Computed values

1. C10H6B2F4N4 in C2/m, at 6 GPa: GW (G0W0@r2SCAN) computed smallest valence-to-conduction band gap at the same k-point 6.235 eV
2. SiSe2 in Ibam, at 4 GPa: rVV10 computed smallest valence-to-conduction band gap at the same k-point 1.365 eV
3. Hf3SnO8 in I-42m: DD-RSH-CAM computed smallest valence-to-conduction band gap at the same k-point 6.880 eV
4. SrSnS2 in Pm, lattice parameters set to SrGeS2 values: LDA computed smallest valence-to-conduction band gap at the same k-point 0.445 eV
5. pyrite-type SiN2, uniaxial strain ε = +2.4% along [001]: GGA-PBEsol computed smallest valence-to-conduction band gap at the same k-point 5.458 eV
6. HfTiSn2C4 in P3m1: GGA-PBEsol computed smallest valence-to-conduction band gap at the same k-point 1.161 eV
7. Mg2SeTe in I-42d, at p = 1.5 GPa: revTPSS computed smallest valence-to-conduction band gap at the same k-point 2.740 eV
8. Sr4SbTe2Cl in I4/mmm, +2.4% (100) biaxial strain, out-of-plane dimension fixed: HSE computed smallest valence-to-conduction band gap at the same k-point 1.924 eV
9. Rb2MoO2S2 in C2/c, (001) surface, 12.7 Å thick: HSE computed smallest valence-to-conduction band gap at the same k-point 3.389 eV
10. FrLiHgS2 in I-4m2, lattice parameters set to FrLiHgSe2 values: HSE computed smallest valence-to-conduction band gap at the same k-point 1.847 eV, median optical transition energy 6.583 eV
11. GaAlAsBi in R3m, lattice parameters set to GaAlAsSb values: HISS+SOC (remark: doubtful: the k-points may have missed a band edge, or a crossing of bands) computed smallest valence-to-conduction band gap at the same k-point 0.388 eV
12. LaN in P6_3/mmc: HSE computed smallest valence-to-conduction band gap at the same k-point 1.290 eV
13. orthorhombic antiperovskite Ba3GeO, strained +2.4% in shear between [001] and [100]: evGW0@PBEsol computed smallest valence-to-conduction band gap at the same k-point 0.433 eV; vs experimental value: Ba3GeO (Pnma): optical gap = 0.58 eV (at an unstated temperature, by diffuse reflectance, on a polycrystal)
14. CdFe2O4 in Imma, lattice parameters set to MgFe2O4 values: HSE computed smallest valence-to-conduction band gap at the same k-point 2.407 eV, G_Hill 60.29 GPa, Hill-averaged Young's modulus 168.6 GPa, maximum local spin moment 4.050 μ_B, isotropic Poisson ratio (VRH) 0.398, aggregate compressional wave velocity V_P 7.378 km s⁻¹; vs experimental value: CdFe2O4 (alloy, Fd-3m): smallest direct gap = 2.1 eV (film, 130 nm, optical absorption)
15. SnCdSe2 in P3m1, lattice parameters set to PbCdSe2 values: HSE computed smallest valence-to-conduction band gap at the same k-point 1.359 eV
16. Cs2PbBr4 in C2/m, (010) in-plane biaxial strain of -2%: HSE computed smallest valence-to-conduction band gap at the same k-point 3.826 eV
17. chalcopyrite CuGaSe2 in I-42d, +0.5% biaxial strain in the (100) plane: r²SCAN computed smallest valence-to-conduction band gap at the same k-point 0.548 eV; vs experimental value: unstrained CuGaSe2 (chalcopyrite, I-42d): band gap = 1.65 eV (direct)
18. CaSn4Se5 in R-3m, strained +1.2% in shear between [0001] and [11-20]: BEEF-vdW computed smallest valence-to-conduction band gap at the same k-point 0.211 eV
19. Ga3AlN4 in I-42m, (001) in-plane biaxial strain of +1.2%: HSE computed smallest valence-to-conduction band gap at the same k-point 3.505 eV; vs experimental value: Ga3AlN4 (alloy, P63mc): band gap = 3.95 eV (film, 106 nm, 300 K, spectroscopic ellipsometry)
20. AlB4N5 in I-4m2, at 5 GPa: r2SCAN50 computed smallest valence-to-conduction band gap at the same k-point 8.161 eV
21. RbAgSiBr6 in P312: PBEsol+D3(BJ) computed smallest valence-to-conduction band gap at the same k-point 1.452 eV
22. InSiTe3 in C2/m: rVV10 computed smallest valence-to-conduction band gap at the same k-point 0.448 eV
23. β-PbO2 in P42/mnm, +2.4% biaxial strain in the (100) plane: HSE12s computed smallest valence-to-conduction band gap at the same k-point 0.743 eV, energy relative to the unstrained structure 9.339 meV/atom, average of the two in-plane principal stresses (tension taken as positive) 4.587 GPa
24. Be2Mg2Se3Te in R3m, uniaxial strain ε = -2% along [1-100]: HSE computed smallest valence-to-conduction band gap at the same k-point 1.865 eV
25. Rb2TlAs in Amm2: r²SCAN computed smallest valence-to-conduction band gap at the same k-point 0.506 eV
26. Cd3Zn4Se7 in R3m: HSE computed smallest valence-to-conduction band gap at the same k-point 1.717 eV
27. C9H9ClN2O2 in P-1, (001) in-plane biaxial strain of +2.4%: rVV10 computed smallest valence-to-conduction band gap at the same k-point 2.415 eV
28. K4Na2SbBi in P-6m2, -1.2% uniaxial strain along [1-100]: r²SCAN computed smallest valence-to-conduction band gap at the same k-point 0.559 eV
29. AlNbO4 in Cmmm: LDA computed smallest valence-to-conduction band gap at the same k-point 1.480 eV
30. Sn2ZrS3Se3 in P3m1, at p = 1 GPa: DSH computed smallest valence-to-conduction band gap at the same k-point 2.066 eV
31. K2CdSnBr6 in R3: GW (G0W0@r2SCAN) computed smallest valence-to-conduction band gap at the same k-point 3.823 eV
32. Cd2Zn3O5 in Cm: DD-RSH-CAM computed smallest valence-to-conduction band gap at the same k-point 2.447 eV; vs experimental value: Cd0.4Zn0.6O (alloy, wurtzite, P63mc): optical gap = 2.95 eV (direct, electrodeposited polycrystalline film, optical transmission)